Measured properties

Researchers measured Na2NbF6 (P42/mnm, 18 atoms per cell, diffraction) and found that its unit cell volume is 261.3 Å³.
Researchers measured C3H6O3N4 (Pnma, 64 atoms per cell, 173 K, diffraction) and found that its unit cell volume is 613.9 Å³.
When Nd3Fe5O12 (Ia-3d, 160 atoms per cell, 298 K, diffraction) is measured, the unit cell volume is 2006 Å³.
When Sr3UO6 (P21/c, Z = 2, diffraction) is measured, the unit cell volume is 321.8 Å³.
Researchers measured Sr (fcc, Fm-3m, 4 atoms per cell, 293 K) and found that its unit cell volume is 225.9 Å³.
When TaCl4F (tetragonal, I-4, Z = 8) is measured, the unit cell volume is 1267 Å³.
Researchers measured Ba4Ga2FeS6F4 (Pnma, 68 atoms per cell, 293 K, diffraction) and found that its unit cell volume is 1465 Å³.
When LaSeCl (Pnma, Z = 4) is measured, the unit cell volume is 300.1 Å³.
Researchers measured TiSe (P63/mmc, 4 atoms per cell, diffraction) and found that its unit cell volume is 68.23 Å³.
Researchers measured Mn2TiO4 (spinel, Fd-3m, 56 atoms per cell) and found that its unit cell volume is 652.6 Å³.
Researchers measured YSF (P63/mmc, Z = 4, single crystal, single-crystal X-ray diffraction) and found that its unit cell volume is 236.9 Å³.
When Ba2PdO2F2 (I4/mmm, Z = 2, diffraction) is measured, the unit cell volume is 240.7 Å³.
Researchers measured TiAs (B8, P63/mmc, 4 atoms per cell) and found that its unit cell volume is 70.07 Å³.
Researchers measured Li2ZnSi (P-3m1, 16 atoms per cell, diffraction) and found that its unit cell volume is 256.9 Å³.
Researchers measured Cs2SO4 (Pnma, Z = 4, diffraction) and found that its unit cell volume is 560.1 Å³.
When CoO (zinc blende, F-43m, 8 atoms per cell) is measured, the unit cell volume is 93.82 Å³.
Researchers measured ScPdSn (Fe2P type, P-62m, 9 atoms per cell) and found that its unit cell volume is 175 Å³.
When VFe (Pm-3m, 2 atoms per cell, 295 K, experimental value quoted from the Pearson database) is measured, the unit cell volume is 24.64 Å³.
Researchers measured C11H12FIN4O3 (P1, Z = 1, 293 K, diffraction) and found that its unit cell volume is 329.6 Å³.
When Pu2Ni17 (P63/mmc, Z = 2, diffraction) is measured, the unit cell volume is 477.3 Å³.
When FeB4 (Pnnm, Z = 2, diffraction) is measured, the unit cell volume is 72.75 Å³.
When OsS2 (Pa-3, Z = 4, diffraction) is measured, the unit cell volume is 179.4 Å³.
When MgSb2O6 (bystromite, P42/mnm, Z = 2, natural mineral) is measured, the unit cell volume is 201.7 Å³.
When MnH6C4N6O3 (P21/c, 80 atoms per cell, 123 K, diffraction) is measured, the unit cell volume is 940.3 Å³.
When SiAs2 (Pbam, 24 atoms per cell) is measured, the unit cell volume is 548.5 Å³.
Researchers measured Na2P2PbO7 (P-1, 24 atoms per cell, diffraction) and found that its unit cell volume is 323 Å³.
Researchers measured Nb4AlC3 (P63/mmc, Z = 2, powder, X-ray diffraction) and found that its unit cell volume is 204.6 Å³.
When La6BN3O6 (Cmcm, 64 atoms per cell, diffraction) is measured, the unit cell volume is 1014 Å³.
When PrBi (Fm-3m, Z = 4) is measured, the unit cell volume is 269.6 Å³.
Researchers measured YbB6 (cubic, Pm-3m, 7 atoms per cell) and found that its unit cell volume is 71.27 Å³.
Researchers measured CdHg2SeO6 (P-1, 20 atoms per cell, diffraction) and found that its unit cell volume is 306 Å³.
When BaYbSn3 (Cmce, 80 atoms per cell, 293 K, diffraction) is measured, the unit cell volume is 2564 Å³.